{"compound": "SrScPt2Ga4", "space_group": "Amm2, #38", "method": "HSE", "remark": "doubtful: it includes the strain energy of another functional's geometry", "formation energy [eV atom⁻¹]": -0.83}
{"compound": "Tl3BiPo", "space_group": "P2_1/m, #11", "method": "r2SCAN+rVV10", "formation energy [eV atom⁻¹]": -0.13}
{"compound": "InAl5As5Sb", "space_group": "Cm", "method": "HSE", "remark": "doubtful: it includes the strain energy of another functional's geometry", "formation energy [eV atom⁻¹]": -0.51}
{"compound": "CaLa2Ir2", "space_group": "P4/mbm", "method": "r²SCAN", "formation energy [eV atom⁻¹]": -0.60}
{"compound": "NaSr2IrO6", "space_group": "P21/c", "method": "r²SCAN", "formation energy [eV atom⁻¹]": -1.95}
{"compound": "Rb2NaBi", "space_group": "P6_3/mmc, #194", "method": "r2SCAN+rVV10", "formation energy [eV atom⁻¹]": -0.51}
{"compound": "TlAsTeO6", "space_group": "P312, #149", "method": "r²SCAN", "formation energy [eV atom⁻¹]": -1.14}
{"compound": "PbTh3O8", "space_group": "P4/nbm, #125", "method": "HSE", "formation energy [eV atom⁻¹]": -3.18}
{"compound": "RaAg2Cl6", "space_group": "Immm, #71", "method": "HSE", "remark": "doubtful: it relaxed to a cell whose proportions differ from the given one's by over 8%", "formation energy [eV atom⁻¹]": -1.11}
{"compound": "Ca2SnAs2", "space_group": "P4/mbm, #127", "method": "r2SCAN+rVV10", "formation energy [eV atom⁻¹]": -0.92}
{"compound": "CeSeS", "space_group": "Immm, #71", "method": "r²SCAN", "formation energy [eV atom⁻¹]": -2.02}
{"compound": "HgSc2SeTe3", "space_group": "P1, #1", "method": "r2SCAN+D3(BJ)-ATM+SOC", "formation energy [eV atom⁻¹]": -0.95}
{"compound": "Ce3NdSm4N8", "space_group": "R-3m, #166", "method": "r²SCAN", "formation energy [eV atom⁻¹]": -1.72}
{"compound": "cubic BaSi2", "observed": "BaSi2 (Pnma): formation enthalpy = -140 kJ/mol (powder, Knudsen effusion vapour pressures)", "method": "HSE", "formation energy [eV atom⁻¹]": -0.39}
{"compound": "ScInZnSe3", "space_group": "Cmcm, #63", "method": "OFR2", "formation energy [eV atom⁻¹]": -1.06}
{"compound": "Na2Sb4O7", "space_group": "C2/c, #15", "method": "r2SCANh", "formation energy [eV atom⁻¹]": -1.56}
{"compound": "Cs3TlMn2Br8", "space_group": "P-3m1, #164", "method": "r2SCAN+U+rVV10", "formation energy [eV atom⁻¹]": -1.52}
{"compound": "Zr2Ti2Cr3N7", "space_group": "R3m, #160", "method": "optB88-vdW", "remark": "doubtful: it includes the strain energy of another functional's geometry", "formation energy [eV atom⁻¹]": -1.55}
{"compound": "Mg2WRh3", "space_group": "P4/mmm, #123", "method": "r²SCAN", "formation energy [eV atom⁻¹]": -0.35}
{"compound": "YHfTaO6", "space_group": "P312, #149", "method": "r2SCANh", "formation energy [eV atom⁻¹]": -3.58}
{"compound": "TiOsIrIn", "space_group": "F-43m, #216", "method": "GGA-PBEsol", "formation energy [eV atom⁻¹]": -0.35}
{"compound": "SbAlSe3", "space_group": "R3m", "method": "optB86b-vdW", "formation energy [eV atom⁻¹]": -0.53}
{"compound": "Ti3Au4Al", "space_group": "I4/mmm", "method": "r²SCAN", "formation energy [eV atom⁻¹]": -0.45}
{"compound": "CaB2TiO6", "space_group": "R-3c", "method": "GGA-PBEsol", "formation energy [eV atom⁻¹]": -2.87}